r2SCAN+rVV10 predicts that Mg2Al2Te2Se3 (space group P-3m1) (for T = 300 K) has a size of cubic forces relative to harmonic forces in per cent for classical thermal motion of 20, a percentage contribution of four-phonon processes to the scattering of heat-carrying phonons of 10 and a percentage contribution of tunneling to thermal conductivity of 4.
r²SCAN gives FrTl2NbSe2S2 (space group Fmm2) a heat of formation of -0.98 eV per atom.
r2SCAN+U predicts that BiNi2ScO6 (space group R3) has a nearest-neighbour Ni–O distance of 2.04 angstrom, a nearest-neighbour Sc–O distance of 2.06 angstrom and a nearest-neighbour Bi–O distance of 2.08 angstrom.
r²SCAN predicts that Ba6Pd2Zn (space group P-31m) has a μ_0M of 0.002 T and a Fermi-level spin polarization of 2 %.
HSE predicts that Mg4Hg3S6Se (space group R3m) has a heat of formation of -0.96 eV per atom.
r²SCAN gives NaCl-type PaAs a theoretical VBM–CBM gap of 0.00 eV.
r2SCAN+rVV10 predicts that V2CSe2 (space group P-3m1) has a shear modulus G of 47.7 GPa, an elastic modulus of 116 GPa, a Poisson's ratio of 0.22, a volumetric mass density of 6.06 g cm⁻³, a bulk modulus of 53.5 GPa and a Ranganathan–Ostoja-Starzewski anisotropy index of 4.5.
PBEsol, for the best-conducting or the mean polarisation gives Sc2Hf5N8 (space group I4/mmm) (wavelength: 633, thickness: 10) a lowest plasmon excitation energy (polarization-averaged or polarized along the best-conducting direction) of 1.65 eV.
r²SCAN gives Nb2Ni12P7 (space group P-6) a shear modulus G of 80.7 GPa, an elastic modulus of 216 GPa, a Poisson's ratio of 0.34, a volumetric mass density of 7.66 g cm⁻³, a bulk modulus of 219 GPa and a Ranganathan–Ostoja-Starzewski anisotropy index of 0.02.
r²SCAN gives anti-CdI2-type dititanium monoxide (space group P-3m1) a maximum phonon wavenumber of 524 cm⁻¹, an average phonon frequency of 311 cm⁻¹, a Debye temperature θ_D from the average phonon frequency of 597 K, a largest frequency gap in the phonon band structure of 31 cm⁻¹, a zero-point energy of 57.9 meV per atom and a heat capacity per unit mass at constant volume and 298 K of 0.551 J/g·K.
r2SCAN+rVV10 gives HgZr4S8 (space group R-3m) an electron mass m* in the basal (ab) plane of 0.64 m_0 and a m_e* along c of 7.8 m_0.
rVV10 gives SnPtS2Te2 (space group P3m1) ((0001)-plane biaxial strain: -1%) (remark: doubtful: it relaxed to a cell whose proportions differ from the given one's by over 8%) a lowest optical-branch frequency at the BZ center (negative for an imaginary mode) of 26.99 cm⁻¹.
r2SCAN+rVV10 predicts that CsGaSb2 (space group C2/c) has a hole eff. mass (8° from [10−1]) of 0.52 m_0, a m*_h,b of 1.4 m_0 and a hole eff. mass (9° from [101]) of 2.3 m_0.
r2SCAN+D3(BJ)-ATM gives a neutral vacant F site (site 2 of 3) in CsSnF3 (cesium trifluorostannate) (space group Pnma) (40 atoms per supercell, pure elements as reference) (remark: doubtful: it includes the strain energy of another functional's geometry) an E_form of 5.18 eV.
r²SCAN predicts that Ba3Sr6In (space group P21/m) has a DOS at the Fermi level of 0.58 per eV per atom.
r2SCAN+rVV10 with HSE06 band edges predicts that Al substituting for Zn in BaCaZnP2 (space group Cmc21) has a (+1/0) defect level above the top of the valence band of 1.18 eV and a (+1/0) defect level below the bottom of the conduction band of 0.02 eV.
r²SCAN gives Mg6PtIn3 (space group Pnnm) a 450 nm reflectance of 76 %, a 550 nm reflectance of 76 %, a 633 nm reflectance of 79 % and a 650 nm reflectance of 80 %.
r2SCAN+SOC predicts that Tl2CS3 (thallous thiocarbonate) (space group C2/c) has an intrinsic S at 900 K of -290 μV/K.
r²SCAN gives Mn3Ni7Ge2 (space group I4/mmm) a shear modulus G of 75.3 GPa, an elastic modulus of 198 GPa, a Poisson's ratio of 0.31, a volumetric mass density of 8.46 g cm⁻³, a bulk modulus of 174 GPa and a Ranganathan–Ostoja-Starzewski anisotropy index of 1.3.
HISS predicts that MnZnSn (space group P4/nmm) (remark: not the ground state) has a magnetic moment per atom of 1.33 Bohr magnetons per atom.
r²SCAN predicts that Ni2Pd2Zn3 (space group R-3m) has a plasma frequency ω_p of 5.16 eV, a root-mean-square Fermi velocity of 5.17 ×10⁵ m/s, a ρλ of 10.1 ×10⁻¹⁶ Ω m², a minimum unscreened plasma frequency of 4.93 eV, a largest principal plasma frequency of 5.27 eV and a resistivity scaling figure of merit ρλ for the best axis of 9.85 ×10⁻¹⁶ Ω m².
r²SCAN predicts that ZnB2S4O16 (space group P21/c) has a static dielectric constant ε_0 of 5.5.
r2SCAN+rVV10 gives Hf3Te4S2 (space group P3m1) an elastic tensor component C11 of 99.8 GPa, an elastic tensor component C12 of 19.3 GPa, an elastic tensor component C13 of 9.7 GPa, an elastic tensor component C33 of 35.7 GPa, an elastic tensor component C44 of 11.7 GPa and an elastic tensor component C14 of 3.6 GPa.
r2SCAN+U+rVV10 shifted to the HSE06 gap predicts that C2H9FeNO7P2 (space group P-1) has a refractive index in the long-wavelength limit of 1.65, a high-frequency dielectric constant ε_∞ of 2.72, a refractive index at 589 nm of 1.66, a long-wavelength birefringence of 0.028, a Δn at 589 nm of 0.030 and a reciprocal dispersive power of 60.
r2SCAN+rVV10 predicts that amorphous Al58Sr22Hf20 oxide (remark: a learned potential made the glass; this method failed its lab check; its conductivities tend to be low) has a κ_AF at 100 K of 0.389 W/(m·K), a κ_AF at 150 K of 0.547 W/(m·K), a κ_AF at 200 K of 0.662 W/(m·K), a κ_AF at 250 K of 0.747 W/(m·K), a κ_AF at 400 K of 0.888 W/(m·K) and a κ_AF at 500 K of 0.935 W/(m·K).
r2SCAN+rVV10 gives NaLiGeSe3 (space group Cmcm) an a-axis hole mass m_h,a of 0.29 m_0, a hole effective mass along c of 1.7 m_0 and a m*_h,b of 3.0 m_0.
r²SCAN predicts that Hf2SiAs3 (space group P-4m2) has an average Bader volume per Hf atom of 13.3 Å^3, an average Bader volume per Si atom of 16.7 Å^3 and an average Bader volume per As atom of 21.7 Å^3.
HSE gives SnSe2 (stannic selenide) (space group I-42d) (ε_[110] = -3%, uniaxial) a theoretical VBM–CBM gap of 2.27 eV. When unstrained SnSe2 (1T layered hexagonal (trigonal), P-3m1) is measured, the band gap is 1.21 eV (77.6 K, scanning tunneling spectroscopy).
GGA-PBEsol gives Sb2Te2O7 (space group C2/m) a maximum phonon frequency at Γ (simulation cell) of 705.6 cm⁻¹.
r²SCAN gives the (111) facet of rock-salt dysprosium monophosphide (terminated by a half layer of Dy over P) a directionally averaged tensile surface stress of -0.9 N/m.
r2SCAN+rVV10 with HSE06 band edges gives a native vanadium interstitial in V2O5 (divanadium pentoxide) (space group Pnma) (remark: further charges may be stable) a (+5/+4) defect level above the top of the valence band of 1.76 eV, a (+5/+4) defect level below the bottom of the conduction band of 1.80 eV, a (+2/+1) defect level above the top of the valence band of 2.90 eV and a (+2/+1) defect level below the bottom of the conduction band of 0.66 eV.
r2SCAN+rVV10 predicts that CaBi2 (space group Cmcm) has a shear modulus G of 19.7 GPa, an elastic modulus of 51.3 GPa, a Poisson's ratio of 0.30, a volumetric mass density of 8.30 g cm⁻³, a bulk modulus of 41.5 GPa and a Ranganathan–Ostoja-Starzewski anisotropy index of 0.69.